Simulation summary

At the r2SCAN+rVV10 level, BaSrCa2Se4 (space group P2/m) shows a rms displacement at 298 K (Ca, a) of 0.103 Å, a rms displacement at 298 K (Ca, b) of 0.101 Å, a rms displacement at 298 K (Ca, c) of 0.098 Å, a rms displacement at 298 K (Se, a) of 0.096 Å, a rms displacement at 298 K (Se, b) of 0.095 Å and a rms displacement at 298 K (Se, c) of 0.096 Å.
At the r²SCAN level, LaCuO2 (space group P63/mmc) shows a bulk modulus of 108 GPa. Measurements on LaCuO2 (delafossite, R-3m) find a bulk modulus of 154 GPa (powder, 298 K, 3rd-order Birch-Murnaghan fit, high-pressure XRD).
According to r2SCAN+U, FeVMoO₇ (space group P1̄) has a largest atomic moment of 4.01 μB, a magnetisation of 0.00 T and a lead of parallel spins over the best other order of -5.1 meV per magnetic atom. As measured, it has an ordered moment of 4 μB (for Fe, at 4 K, by neutron diffraction).
At the PET-OMAD-S (machine-learned potential) level, CaLi₂Al (space group P6₃/mmc) (remark: without LO-TO splitting) shows a top optical phonon of 360 cm-1.
According to r²SCAN, SrAgSi₃ (space group I4mm) has an interband ε2 (0.5 eV) of 45, an interband ε2 (0.75 eV) of 19, an interband ε2 (1 eV) of 17, an interband ε2 (1.25 eV) of 18, an interband ε2 (1.5 eV) of 18 and an interband ε2 (2 eV) of 18.
At the r²SCAN level, a (116)-oriented TiNb₇ surface (space group I4/mmm) shows a surface energy of 2.2 J/m2.
At the HSE level, O substituting for N (next to 2 Hf and 4 Ti) in Hf3TiN4 (space group P4/mmm) (1 in 16) shows a substitution energy of -1.5 eV.
At the r²SCAN level, rhombohedral caesium germanium chloride (space group R3m) shows a volume of 32 Å³/atom.
According to r2SCAN+rVV10 with HSE06 band edges, the Pb (001)/TiO₂ (001) (anatase type) interface has an electron barrier of 0.0429 eV.
According to r²SCAN, YPdAgAu (space group F-43m) has a reflectance (450 nm) of 37 %, a reflectance (550 nm) of 50 %, a reflectance (633 nm) of 82 % and a reflectance (650 nm) of 84 %.
At the r²SCAN level, NbRhIrCu (space group F4̄3m) shows an interband ε2 (3 eV) of 25 and an interband ε2 (5 eV) of 10.
At the HSE level, holes in TlHoS2 (space group R-3m) shows a Seebeck coefficient at 600 K (doping 1e+18 per cm³) of 459 μV/K, a Seebeck coefficient at 600 K (doping 1e+19 per cm³) of 265 μV/K and a Seebeck coefficient at 600 K (doping 1e+20 per cm³) of 103 μV/K.